First-principles data

CeMgI6 (P-31m) by HSE06 hybrid DFT → calculated band gap 1.57 eV
Al2AsSb (P-4m2) by DFT (PBEsol) → density 4.000 g/cm³, mean distance to the nearest neighbour 2.535 Å, lattice constant a 4.190 Å, lattice constant c 5.926 Å, mean distance from the Al site to its 4 nearest neighbours 2.568 Å
orthorhombic hafnium tungsten oxide (HfWO4) (#65), (100) surface, slab thickness = 10.2 Å by r2SCAN meta-GGA → surface energy 1.20 J/m²
LiBa4Bi3O12 (Im-3m) by r2SCAN meta-GGA → field gradient's asymmetry (Bi) 0.00, quadrupole coupling size (Bi) 514 MHz, highest NQR line (Bi) 85.7 MHz
tetragonal intermetallic Sc3Ag4 (#139) by r2SCAN meta-GGA → largest atomic moment 0.35 μB, magnetisation 0.00 T, size of the spin polarisation at Fermi level 0.00 %, lead of parallel spins over the best other order -6 meV per magnetic atom
MoSTe on Mo0.25W0.75Se2 by r2SCAN+rVV10 → binding energy 18.00 meV/Å², spacing 3.769 Å, interface dipole -0.102 eV
ZnTe (F-43m) by GW (G0W0@r2SCAN) → calculated least direct gap 2.65 eV, quasiparticle weight at valence top 0.78, quasiparticle weight at conduction bottom 0.80, calculated band gap with spin-orbit coupling 2.38 eV, calculated least direct gap with spin-orbit coupling 2.38 eV; vs measured: band gap 2.3 eV (zincblende), band gap 2.29 eV (298 K)
orthorhombic intermetallic Zr3Ga5 (#63) by r2SCAN meta-GGA → plasma energy (a) 2.9 eV, plasma energy (b) 3.0 eV, plasma energy (c) 3.5 eV
CuHg2AlS4 (I-4), electrons by HSE06 + spin-orbit coupling → highest power factor over relaxation time (300 K) 1.6 ×10¹⁰ W/(m K² s), highest power factor over relaxation time (600 K) 4.4 ×10¹⁰ W/(m K² s), highest power factor over relaxation time (900 K) 7.8 ×10¹⁰ W/(m K² s)
tetragonal intermetallic Fe2Ni3 (#139) by r2SCAN meta-GGA → magnetic moment 1.53 μB per atom; vs measured: Fe0.4Ni0.6 (alloy, Fm-3m): saturation moment per atom 1.5 μB (magnetisation)
rhombohedral intermetallic BaPdZn2 (#160) by r2SCAN meta-GGA → absorption of a small sphere in water (400 to 700 nm) 34 μm²/μm³, absorption of a small sphere in water (700 to 1350 nm) 6.3 μm²/μm³
tetragonal vanadium gallium silicide (V5Ga2Si) (#140) by r2SCAN meta-GGA → magnetic moment 0.00 μB per atom